## KNiCoSe2 (C222)
r2SCAN results
energy of formation: -0.63 eV/atom

## orthorhombic RbIF8 (#38)
r2SCAN results
strongest Raman line above 50 cm⁻¹: 591 cm⁻¹
scattering efficiency of the strongest Raman line above 50 cm⁻¹: 115.7 10⁻⁹ per cm and steradian
scattering efficiency of all the Raman lines above 50 cm⁻¹, longitudinal ones aside: 255.8 10⁻⁹ per cm and steradian
share of the strongest Raman line in the area of all above 50 cm⁻¹, longitudinal ones aside: 45 %
highest vibration at Γ, without the longitudinal shift: 591 cm⁻¹

## hexagonal LaNiAsN (#187)
r2SCAN results
calculated band gap: 0.00 eV

## AlAs
r2SCAN+rVV10 results
net moment: 0.00 μB/atom

## InTe (Fm-3m), at 4 GPa
r2SCAN results
electron-phonon coupling constant λ: 0.572
electrons' mean free path at 300 K: 8.001 nm
measured: InTe (Fm-3m) at ambient pressure: electron–phonon coupling constant 0.78 (polycrystal, by McMillan's formula, McMillan equation from Tc and calorimetric Debye temperature)

## NaAg(NO2)2 (Cm)
r2SCAN results
density: 3.47 g/cm³
cohesive energy: 3.65 eV/atom
measured: NaAg(NO2)2 (II, Fdd2): density 3.26 g/cm³ (298 K)

## CaAl2Se4 (I-4)
PET-OMAD-S (machine-learned potential) results
lowest optical phonon at the zone centre (negative if imaginary): 76.74 cm⁻¹

## B1 TiC
PET-OMAD-S (machine-learned potential) results
bulk modulus: 277 GPa
measured: bulk modulus 240 GPa